Computed values

At the r²SCAN+U level, NiAl2O4 in P4122 shows a computed band gap of 4.34 eV. Measurements on NiAl2O4 (spinel, Fd-3m) find an optical gap of 3.34 eV (ceramic, 298 K, direct-transition plot, UV-Vis absorption).
According to DFT-HSE06, RaSr2F6 in I4/mmm has a computed band gap of 7.98 eV.
According to DFT-HSE06, the (101) surface plane of W2La3N6 in I4/mmm (3.9 Å film) has a computed band gap of 0.00 eV.
At the SCAN level, PdScLiGe in P4222 shows a computed band gap of 0.00 eV.
According to DFT-HSE06, Nb5Te8 in P312 has a computed band gap of 0.00 eV.
At the DFT-HSE06 level, Sr2MnSbSe5 in Cmc21 shows a computed band gap of 0.00 eV.
At the DFT-HSE06 level, Na2InGaTe4 in I-4 shows a computed band gap of 2.21 eV.
At the PBEsol+DMFT level, ZnFe5 in Cmmm shows a computed band gap of 0.00 eV.
According to DFT-PBEsol, CuZnV2 in P4mm (on the lattice of V2AuCu) has a computed band gap of 0.00 eV.
At the DFT-HSE06 level, NbAg3Te2Se2 in Cmm2 shows a computed band gap of 1.69 eV.
At the DFT-HSE06 level, the (110) surface of Sc6Se5 in C2/m (10.8 Å film) shows a computed band gap of 0.00 eV.
At the DFT-HSE06 level, beta-NaFeO2-type magnesium silicon nitride shows a computed band gap of 5.55 eV. In the lab, MgSiN2 (Pna21) shows a band gap of 5.6 eV (wurtzite-type superstructure, orthorhombic, powder, X-ray absorption and emission spectroscopy).
At the HISS level, MnO3Cl in Cmc21 (at 4 GPa) shows a computed band gap of 3.34 eV.
According to DFT-HSE06, Ti2PbBaO6 in Amm2 has a computed band gap of 3.16 eV.
According to rVV10, rhombohedral praseodymium orthoaluminate (remark: 4f levels left out) has a computed band gap of 4.03 eV.
At the r²SCAN+U level, CuRhTeO6 in C2/c shows a computed band gap of 0.00 eV.
At the r²SCAN+U level, Na5Ca3Sb2O10 in P1 shows a computed band gap of 1.44 eV.
At the DFT-HSE06 level, KTa(AsO4)2 in C2/m shows a computed band gap of 4.62 eV.
According to DFT-HSE06, a disordered solid solution of Lu0.5Tb0.5VO4 in I41/amd (remark: 4f levels left out) has a computed band gap of 4.48 eV. When undoped Lu0.5Tb0.5VO4 (alloy, I41/amd) is measured, the band gap is 3.0 eV (diffuse reflectance).
At the DFT-r2SCAN level, Al8Ga5MgSr3Li3N16 in P1 shows a computed band gap of 2.78 eV.
At the TM level, the (111) surface plane of SnFe3 in Pm-3m (8.6 Å film) shows a computed band gap of 0.00 eV.
At the DFT-HSE06 level, K4CaSnSe2Te2 in Pm shows a computed band gap of 1.71 eV.
According to DFT-HSE06, monoclinic MnSb2S4 has a computed band gap of 1.82 eV. In experiments on MnSb2S4 (phase not stated), the band gap is 1.0 eV (600 to 750 K, thermal gap, electrical conductivity).
According to DFT-r2SCAN, Pd12Y2As7 in P-3 has a computed band gap of 0.00 eV.
According to r²SCAN+rVV10, Sn5Se7 in C2/m has a computed band gap of 0.00 eV.
At the DD-PBE0 level, ZnCa2S3 in P-3m1 shows a computed band gap of 3.54 eV.
According to TPSS, PbSn2S3 in P-3m1 (-2.25% uniaxial strain along [1-100], other dimensions held) has a computed band gap of 0.00 eV.
According to r²SCAN+rVV10, TlH2TeBr8 in P-1 has a computed band gap of 0.00 eV.
At the r²SCAN+SOC level, the (001) surface plane of ruthenium dinitride in Pnnm (6.7 Å film) shows a computed band gap of 0.00 eV.
At the DFT-HSE06 level, Zr5Hf4Mg in P4/mmm shows a computed band gap of 0.00 eV.
According to DFT-r2SCAN, WTiC2 in P63/mmc has a computed band gap of 0.00 eV.
At the DFT-HSE06 level, Ca2Cs3H7 in Cmmm shows a computed band gap of 3.78 eV.